Simulation summary

Compound & Space group & Case & Functional & Remark & Result & observed \\
\hline
Yb2Cu3(TeO3)4Cl4 & P-1 & - & r2SCAN+rVV10 & - & net magnetic moment of the monolayer 1 μB per formula unit; layer thickness between outermost atomic planes 7.82 angstrom; repeat distance per layer in the bulk 9.03 angstrom; minimum interlayer atom–atom distance 3.05 angstrom & - \\
Na$_2$AgAs & Cmcm & - & r2SCAN+rVV10 & - & mean atomic volume 22.3 Å3/atom & Na2AgAs (C2221): volume 22.60 Å³/atom (diffraction) \\
tristrontium dibismuthide & R-3 & - & SCAN+rVV10 & doubtful: it includes the strain energy of another functional's geometry & ΔE$_f$ -1.04 eV per atom & - \\
Y$_3$BeCrS$_7$ & P6$_3$ & - & r2SCAN and HSE06 & signs depend on the cell's orientation & piezoelectric modulus d$_{14}$ -0.5 pC/N; piezoelectric modulus d$_{15}$ 5.2 pC/N; piezoelectric modulus d$_{31}$ 1.1 pC/N; piezoelectric modulus d$_{33}$ -6.8 pC/N & - \\
Lu$_3$ZrRu$_4$ & C2/m & - & MACE-MPA-0 (machine-learned potential) & without LO-TO splitting & top zone-centre optical mode 171 cm⁻¹ & - \\
ScCuAuIn & F-43m & - & DFT (r2SCAN) & - & scandium 3d density of states at the Fermi energy per eV per scandium atom 0.77; copper 3d density of states at the Fermi energy per eV per copper atom 0.092; gold 5d density of states at the Fermi energy per eV per gold atom 0.072; indium 5s density of states at the Fermi energy per eV per indium atom 0.024; indium 5p density of states at the Fermi energy per eV per indium atom 0.31 & - \\
Zr$_3$SeTe$_5$ & P3m1 & ε$_{biax}$ = +1.6% in the (0001) plane & r2SCAN+D3(BJ) & - & strain along the (0001) plane normal -0.798 % & - \\
Mg$_3$Ni$_2$Ge & Fd-3m & - & DFT (r2SCAN) & - & Ni 3d orbital occupancy per atom 9.0; occupied Ni 3d band center relative to the Fermi level -1.88 eV; Ge 4s orbital occupancy per atom 1.6; occupied Ge 4s band center relative to the Fermi level -9.41 eV; Ge 4p orbital occupancy per atom 3.7; occupied Ge 4p band center relative to the Fermi level -4.08 eV & - \\
Cs$_6$Br$_2$ClF$_3$ & C2/m & - & r2SCAN+rVV10 & - & electron effective mass along an axis tilted 18 degrees from [10−1] 0.44 m_e; conduction-band effective mass normal to that direction 0.40 m_e & - \\
magnesium hydrogen sulfate & P2$_1$/c & - & DFT (r2SCAN) & - & stiffness matrix element C$_{11}$ 71.7 GPa; stiffness matrix element C$_{12}$ 34.3 GPa; stiffness matrix element C$_{13}$ 11.0 GPa; stiffness matrix element C$_{22}$ 113 GPa; stiffness matrix element C$_{23}$ 30.0 GPa; stiffness matrix element C$_{33}$ 44.0 GPa & - \\
Sc$_6$Bi$_2$Se$_{11}$S & Pm & - & DFT (r2SCAN) & - & average distance between S and its 3 nearest neighbours 2.573 angstrom; average distance between Se and its 3 nearest neighbours 2.753 angstrom & - \\
CaSn$_3$/O-terminated diamond(111) metal-semiconductor junction & - & - & r2SCAN with HSE06 band edges & this method failed its lab check & barrier height Φ$_{Bn}$ 4.18 eV; barrier height Φ$_{Bp}$ 1.11 eV & - \\
C2H4AgN5O5 & Cc & mobile electrons & r2SCAN+SOC & The electrons are so heavy that they may hop rather than move in bands, which the calculation assumes & S (300 K, doping 1e+18 cm⁻³) -777 μV/K; S (300 K, doping 1e+19 cm⁻³) -579 μV/K; S (300 K, doping 1e+20 cm⁻³) -380 μV/K; S (300 K, doping 1e+21 cm⁻³) -180 μV/K & - \\
Ba$_2$GaTiSe$_5$ & Cmc2$_1$ & - & r2SCAN+rVV10 shifted to the HSE06 gap & - & n(0) 2.50; high-frequency dielectric constant 6.23; real part of the complex refractive index at 589 nm 2.72; optical anisotropy Δn in the long-wavelength limit 0.123; optical birefringence at 589 nm 0.284; photon energy at which the direct absorption coefficient reaches 1 μm⁻¹ 1.98 eV & - \\
Ca2Mg3Ag & P63/mmc & - & DFT (r2SCAN) & - & closest Mg–Ag contact distance 2.98 angstrom; closest Ca–Mg contact distance 3.49 angstrom & - \\
single-layer Bi$_2$Se$_3$ supported on TiTe$_2$ & - & - & r2SCAN+rVV10 & - & unrelaxed work of separation W$_{sep}$ 0.248 J/m2; interfacial separation d$_{int}$ 3.48 angstrom; contact work function 5.01 eV; shift of the vacuum level caused by the 2D overlayer 0.0398 eV & - \\
Pnma GeS(100) on a Pm-3m TlBr(110) substrate & - & - & r2SCAN+rVV10 & - & ideal work of separation (W$_{sep}$) 0.37 J/m2; shortest interfacial contact distance 3.35 angstrom; interface dipole barrier -0.16 eV & - \\
molybdenum triiodide & P6$_3$/mcm & temp. 600 K & r2SCAN+U+rVV10 & - & median heat-carrier speed in the least thermally conductive direction 0.81 km/s; median lifetime of heat-carrying phonons along the direction of lowest thermal conductivity 6.7 ps & - \\
IrCuZnGa & I-4m2 & (100)-oriented surface, 7.6 Å thick & MACE-MPA-0 (machine-learned potential) & - & γ$_{surf}$ 1.25 J/m2 & - \\
CuSiAsSe & R3m & - & DFT-PBEsol & - & wavenumber of the lowest-lying optical phonon at the Brillouin zone centre (negative if imaginary) 59.66 cm⁻¹ & - \\
KAgZrS$_3$ & P2$_1$/m & - & r2SCAN shifted to the HSE06 gap & - & real part of the refractive index at 589 nm with the electric field 22° off the a axis 2.49; n$_b$(589 nm) 2.84; refractive index at 589 nm at 41° to the c axis 2.86 & - \\
AcBiTiO$_6$ & P-31c & - & DFT (r2SCAN) & - & V$_{zz}$(Bi) 6.73 ×10²¹ V/m²; Bi-site field-gradient asymmetry parameter 0.00; magnitude of C$_Q$(Bi) 68.7 MHz; highest-frequency Bi NQR line 11.4 MHz; V$_{zz}$(Ac) -10.8 ×10²¹ V/m²; Ac-site field-gradient asymmetry parameter 0.00 & - \\
ZnHfO3 & Pca21 & - & DFT (r2SCAN) & - & ΔE$_f$ -2.91 eV per atom & - \\
KIrSe$_2$ & R-3m & - & MACE-MPA-0 (machine-learned potential) & without LO-TO splitting & top zone-centre optical mode 201 cm⁻¹ & - \\
P6$_3$/mmc Ti(0001) on an I4$_1$/amd BaCu$_2$O$_2$(100) substrate & - & - & r2SCAN+rVV10 & - & shortest interfacial contact distance 1.91 angstrom; interface dipole barrier 2.58 eV & - \\
Nb2Ir2GaSb & I-42d & - & r2SCAN shifted to the HSE06 gap & - & n(0) 4.23; high-frequency dielectric constant 17.9; real part of the complex refractive index at 589 nm 5.80; optical anisotropy Δn in the long-wavelength limit 0.012; optical birefringence at 589 nm 0.172; photon energy at which the direct absorption coefficient reaches 1 μm⁻¹ 1.44 eV & - \\
ordered In$_{1.75}$Ga$_{0.25}$O$_3$ & C2/c & temp. 600 K & DFT (r2SCAN) & - & percentage ratio of third-order to harmonic forces under classical thermal sampling 22; four-phonon percentage of the total scattering rate of heat-carrying phonons 6; off-diagonal contribution to lattice thermal conductivity in percent 21 & - \\
tetragonal strontium molybdate & - & F$_{O}$ defect & r2SCAN with HSE06 band edges & - & ZPL position for hole capture by a center of charge 0 3.76 eV; lattice reorganization energy λ (h⁺ capture, initial q = 0) 1.04 eV; average vibrational quantum for hole capture by a center of charge 0 73 meV; classical barrier for nonradiative hole capture in charge state 0 1.79 eV; emission peak energy for radiative hole capture in charge state 0 2.72 eV; FWHM at 300 K of the luminescence from hole capture by a centre of charge 0 0.69 eV & - \\
Sc$_2$RuIrGa$_4$ & Amm2 & - & DFT (r2SCAN) & - & plasma frequency ω$_p$ 4.31 eV; v$_F$,rms 4.43 ×10⁵ m/s; ρλ 12.8 ×10⁻¹⁶ Ω m²; smallest intraband plasma frequency 3.76 eV; ω$_p$,max 5.13 eV; product of resistivity and electron mean free path along the most favourable axis 9.47 ×10⁻¹⁶ Ω m² & - \\
TaGa3 & I4/mmm & (110) surface & DFT (r2SCAN) & - & γ$_{surf}$ 1.27 J/m2 & - \\
Er$_2$NiGe & Amm2 & - & DFT (r2SCAN) & - & crystal density 9.34 g/cc; ΔE vs. competing phases 50 meV/atom; DOS at the Fermi level 0.54 per eV per atom & - \\
GdTl & P4/mmm & (001)-oriented surface, terminated by half a layer of Gd, with Tl beneath & DFT (r2SCAN) & - & Gd magnetic moment (topmost sites, within atomic spheres) 7.39 μB & - \\